First-principles data

According to G0W0+BSE, ScNbF8 (space group Amm2) has a binding energy of the lowest direct exciton of 1.835 eV, an energy of the lowest bright exciton of 6.887 eV, an onset of strong absorption (10 per μm) of 7.068 eV, a reflectance at 589 nm of 5.873 % and a refractive index at 589 nm of 1.640.
According to HSE06+BSE, Ga2BaB2O7 (space group No. 155) has a binding energy of the lowest direct exciton of 1.500 eV, an energy of the lowest bright exciton of 4.293 eV and a refractive index at 589 nm with excitons of 1.635.
At the HSE06+BSE level, TiOF2 (space group C2/c) (on the lattice of VOF2) shows a binding energy of the lowest direct exciton of 0.849 eV, an energy of the lowest bright exciton of 3.098 eV and a refractive index at 589 nm with excitons of 2.441.
According to HSE06+BSE, AuLaBa2O6 (space group No. 225) (remark: doubtful) has a binding energy of the lowest direct exciton of 0.870 eV and a refractive index at 589 nm with excitons of 2.350.
According to G0W0+BSE, rubidium azide (RbN3) (space group No. 166) has a binding energy of the lowest direct exciton of 3.980 eV, an energy of the lowest bright exciton of 6.120 eV and a refractive index at 589 nm with excitons of 1.551.
At the HSE06+BSE level, CsCl-type calcia (at 2 GPa) shows a binding energy of the lowest direct exciton of 0.375 eV, an energy of the lowest bright exciton of 4.438 eV and a refractive index at 589 nm with excitons of 2.158. When CaO (Fm-3m) at ambient pressure is measured, the refractive index is 1.83 (at 589.3 nm, 293 K).
According to HSE06+BSE, scheelite-type barium tungsten oxide (space group No. 88) (at 3 GPa) has a binding energy of the lowest direct exciton of 1.923 eV, an energy of the lowest bright exciton of 4.768 eV and a refractive index at 589 nm with excitons of 1.964. Experiment gives BaWO4 (I41/a) at ambient pressure a refractive index of 1.84.
According to HSE06+BSE, BaSrZr2O6 (space group Imm2) has a binding energy of the lowest direct exciton of 0.519 eV and a refractive index at 589 nm with excitons of 2.212.
At the HSE06+BSE level, KAlSe2O8 (space group P-3m1) (at 8 GPa) shows a binding energy of the lowest direct exciton of 1.722 eV, a reflectance at 589 nm of 7.030 % and a refractive index at 589 nm of 1.722.
According to HSE06+BSE, dolomite-type CdMgC2O6 (space group No. 148) (-1.5% uniaxial strain along [11-20]) has a binding energy of the lowest direct exciton of 1.968 eV, an energy of the lowest bright exciton of 5.609 eV and a refractive index at 589 nm with excitons of 1.811.
According to HSE06+BSE, KHSe (space group I4mm) has a binding energy of the lowest direct exciton of 0.948 eV and an energy of the lowest bright exciton of 2.471 eV.
At the HSE06+BSE level, copper(I) tetracyanoborate (CuBC4N4) (space group No. 215) (+2.4% biaxial strain in the (111) plane, other dimensions held) shows a binding energy of the lowest direct exciton of 1.594 eV, an energy of the lowest bright exciton of 3.354 eV and a refractive index at 589 nm with excitons of 1.932.
According to HSE06+BSE, TiTlCsF6 (space group No. 149) (on the lattice of CsTlZrF6) has a binding energy of the lowest direct exciton of 2.966 eV, an energy of the lowest bright exciton of 3.238 eV and a refractive index at 589 nm with excitons of 1.692.
At the HSE06+BSE level, barium dioxide (BaO2) (space group No. 63) (-3.6% uniaxial strain along [010], other dimensions held) shows a binding energy of the lowest direct exciton of 1.671 eV and a refractive index at 589 nm with excitons of 1.911. In experiments on unstrained BaO2 (I4/mmm), the refractive index is 1.775 (at 589 nm, middle principal value).
At the HSE06+BSE level, ZrBaSb2O8 (space group No. 164) shows a binding energy of the lowest direct exciton of 1.046 eV, an energy of the lowest bright exciton of 3.458 eV and a refractive index at 589 nm with excitons of 1.973.
According to HSE06+BSE, RhFeLa2O6 (space group No. 148) (remark: doubtful) has a binding energy of the lowest direct exciton of 0.358 eV.